Formula; Symmetry; System; Method; Remark; Result; experiment
Cu2CdGeSeS3; Cm; (010) surface, ending in CuS over CdGeSeS; r2SCAN meta-GGA; -; "change in distance of the outermost S atoms from the slab midplane on relaxation 0.22 Å; change in distance of the outermost Cu atoms from the slab midplane on relaxation -0.61 Å"; -
NiO; Fm-3m; u: 6.0, double counting: following, bands: r2scan, kelvin: 600; r²SCAN+DMFT at 600 K with U = 6 eV, paramagnetic; -; "calculated paramagnetic-phase band gap from dynamical mean-field theory 3.7 eV; DMFT long-time local moment along one axis in the paramagnetic state, maximum over sites 1.84 μB; maximum root-mean-square z component of the instantaneous local moment in DMFT 1.88 μB"; NiO (rocksalt (cubic), Fm-3m): band gap = 4.0 eV
FrCuInF6; Imma, #74; -; HSE06 hybrid DFT; -; calculated E_gap 4.45 eV; -
hexagonal La2O3; P-3m1, #164; Zr_La–V_O pair; r2SCAN meta-GGA; -; "binding energy of the complex (Zr_La^{+} + V_O^{2+} -> (Zr_La–V_O)^{3+}, positive means attraction) 0.55 eV; binding energy of the complex (Zr_La^{+} + V_O^{+} -> (Zr_La–V_O)^{2+}, positive means attraction) 0.33 eV; binding energy of the complex (Zr_La^{+} + V_O^{0} -> (Zr_La–V_O)^{+}, positive means attraction) 0.30 eV"; -
C2H6AlBr3Te; Pbcm; -; r²SCAN+rVV10 shifted to the HSE06 gap; -; "refractive index at 589 nm for light polarized along a 1.85; refractive index n along [010] at λ = 589 nm 1.84; index of refraction for c-polarized light (589 nm) 1.88"; -
HfRuIrAl; F-43m, #216; n-type carriers; r²SCAN + SOC; The undoped crystal's own electrons and holes change the coefficient by 10 μV/K or more up to 10¹⁹ per cm³ at 300 K, up to 10²⁰ at 600 K and up to 10²⁰ at 900 K, and the second set's often at heavier doping and lower temperature too. Those values hang on the gap, and on giving electrons and holes the same relaxation time. HSE06 gives these bands a gap of 0.49 eV; "S at carrier concentration 1e+18 cm⁻³ and T = 600 K -32 μV/K; S at carrier concentration 1e+19 cm⁻³ and T = 600 K -70 μV/K; S at carrier concentration 1e+20 cm⁻³ and T = 600 K -220 μV/K; S at carrier concentration 1e+21 cm⁻³ and T = 600 K -103 μV/K"; -
VRuAgAu; Pmmm, #47; -; PET-OMat-S (machine-learned potential); -; "Voigt–Reuss–Hill shear modulus 65.70 GPa; E_Hill 173.2 GPa; Hill-averaged Poisson ratio 0.318; polycrystalline longitudinal sound velocity 4.502 km s⁻¹; v_t (polycrystal) 2.324 km s⁻¹; Debye temperature Θ_D from the average sound velocity 310.1 K"; -
Rb2ZnSiTe4; I-42m; -; r²SCAN+rVV10 shifted to the HSE06 gap; -; "RI at 589 nm (polarization ⊥ c) 2.62; index of refraction for c-polarized light (589 nm) 2.95"; -
cubic V3Sb(100)/tetragonal MoO2(001) stack; -; -; r²SCAN+rVV10; -; "work of separation 3.59 J/m^2; shortest interfacial contact distance 1.86 Å; V_CPD -0.645 eV"; -
NaAl5Ti2O12; Pbam; -; r²SCAN shifted to the HSE06 gap; -; "n_∞ 1.86; electronic contribution to the dielectric constant 3.47; refractive index at 589 nm 1.90; long-wavelength Δn 0.074; Δn(589 nm) 0.084; constringence 34"; -
ThIrSi3; I4mm, #107; -; r2SCAN meta-GGA; -; density of states at the Fermi level 0.35 per eV per atom; -
MoCr5AlGa; Pmm2, #25; 1 + 1 superlattice; MACE-MPA-0 (machine-learned potential); -; enthalpy of formation -0.03 eV atom⁻¹; -
SrZnSnSe4; Ama2; -; HSE06 hybrid DFT; -; calculated E_gap 2.69 eV; SrZnSnSe4 (orthorhombic): band gap = 1.82 eV
TaAlN; P4/nmm, #129; -; r²SCAN-L; -; average DOS within approximately ±0.2 eV of the Fermi level 0.412 states/eV per atom; -
NaMgNpBr6; P-31c, #163; -; r²SCAN+rVV10; -; total magnetic moment per atom 0.44 Bohr magnetons per atom; -
WIr2Al8; Immm, #71; -; r2SCAN meta-GGA; -; "C11 320 GPa; C12 84.3 GPa; C13 126 GPa; C22 261 GPa; C23 104 GPa; C33 273 GPa"; -
Sc3Ru2Ag; P4/mmm; -; r2SCAN meta-GGA; -; "imaginary part of the interband dielectric function at 0.5 eV 92; imaginary part of the interband dielectric function at 0.75 eV 39; imaginary part of the interband dielectric function at 1 eV 21; imaginary part of the interband dielectric function at 1.25 eV 21; imaginary part of the interband dielectric function at 1.5 eV 16; imaginary part of the interband dielectric function at 2 eV 12"; -
AgCrSnSe2S2; Imm2, #44; -; r2SCAN meta-GGA; -; "C44 36.9 GPa; C55 35.0 GPa; C66 16.9 GPa"; -
NbCu5; Cmmm, #65; -; MACE-MPA-0 (machine-learned potential); without LO-TO splitting; ω_max(Γ) 231 cm-1; -
face-centered cubic Al(100)/face-centered cubic Pt(100) stack, coincidence cell 4; -; -; r²SCAN+rVV10; -; "work of separation 5.18 J/m^2; shortest interfacial contact distance 2.37 Å; V_CPD -1.55 eV"; -
LaNiSi2; Cmcm, #63; pair of Ni_Si and Si_Ni antisite defects, charge: 0; r2SCAN meta-GGA; -; formation energy of a pair of neighbouring anti-site defects 0.71 eV; -
KInSb3P; Pnma; temperature: 300, bands: hse06, carriers: electrons, doping: 19; AMSET without the carriers' screening of phonons (r²SCAN's bands fitted to HSE06's, with spin-orbit coupling); -; S (AMSET, n_e = 10¹⁹ cm⁻³, T = 300 K) -305 μV/K; -
CsSb(PO4)2; R-3, #148; -; r²SCAN shifted to the HSE06 gap; -; "RI at 589 nm (polarization ⊥ c) 1.62; index of refraction for c-polarized light (589 nm) 1.67"; -
quartz-type BAsO4; -; n-type carriers; r²SCAN + SOC; -; "S at carrier concentration 1e+18 cm⁻³ and T = 900 K -576 μV/K; S at carrier concentration 1e+19 cm⁻³ and T = 900 K -379 μV/K; S at carrier concentration 1e+20 cm⁻³ and T = 900 K -191 μV/K"; -